SevenNet-l3i5 (machine-learned potential) predicts that ZrOsSn [P6̄2m] has an elastic constant C11 of 176.1 GPa, an elastic constant C12 of 192.8 GPa, an elastic constant C13 of 133.0 GPa, an elastic constant C33 of 162.1 GPa and an elastic constant C44 of 34.82 GPa.
r2SCAN+D4 gives C15 HfV2 [Fd-3m] (remark: in the listed cell's axes, as a mean over any domains of the calculated I4_1/amd structure) an elastic constant C11 of 179 GPa, an elastic constant C12 of 92.6 GPa, an elastic constant C13 of 92.6 GPa, an elastic constant C33 of 179 GPa, an elastic constant C44 of 30.3 GPa and an elastic constant C66 of 30.3 GPa. When it is measured, the C11 is 128 GPa (Laves C15, 200 K), the C12 is 102 GPa (Laves C15, 200 K) and the C44 is 17 GPa (200 K, sound velocity).
GFN1-xTB (tight binding) predicts that In3BP3As [R3m] has an elastic constant C11 of 65.49 GPa, an elastic constant C12 of 71.49 GPa, an elastic constant C13 of 56.84 GPa, an elastic constant C33 of 144.2 GPa and an elastic constant C44 of 13.66 GPa.
HSE06 hybrid DFT gives MgPt₂Ga [Fm3̄m] (remark: doubtful: the cell is unstable against strain in DFT) an elastic constant C11 of 95.57 GPa, an elastic constant C12 of 194.4 GPa and an elastic constant C44 of 74.14 GPa.
MACE-MPA-0 (machine-learned potential) gives PbZn4S4Te [R3m] an elastic constant C11 of 68.76 GPa, an elastic constant C12 of 32.78 GPa, an elastic constant C13 of 30.10 GPa, an elastic constant C33 of 103.1 GPa and an elastic constant C44 of -41.12 GPa.